DFT results

crystal & space group & case & theory & mean atomic volume [Å³/atom] & experiment \\
\hline
Au3Sn & Pmmn & - & r2SCAN & 19.1 & - \\
LaGaPo2 & R-3m & - & r²SCAN+rVV10 & 35.8 & - \\
Ga (elemental gallium) & Ibam & no spin & r2SCAN & 18.3 & Ga (Cmcm): volume = 18.63 Å³/atom (220 K, diffraction) \\
Y7Pd2Pt2 & Imm2 & - & r2SCAN & 25.6 & - \\
Pd4Sn3 & I4/mmm & - & r2SCAN & 17.9 & - \\
SnO₂ (tin(IV) oxide) & Ibam & at 6 GPa & PET-MAD-S 1.6+D3(BJ) (machine-learned potential) & 12.8 & SnO2 (P42/mnm) at ambient pressure: volume = 11.91 Å³/atom (diffraction) \\
Ba₂S₅SbZn & Cmc2₁ & - & r²SCAN+rVV10 & 25.3 & - \\
CdP₄STl₄ & R3m & - & PBEsol & 26.7 & - \\
C₆H₂CdN₂O₄ & P2₁/c & - & r²SCAN+rVV10 & 10.8 & volume = 11.25 Å³/atom (298 K, diffraction) \\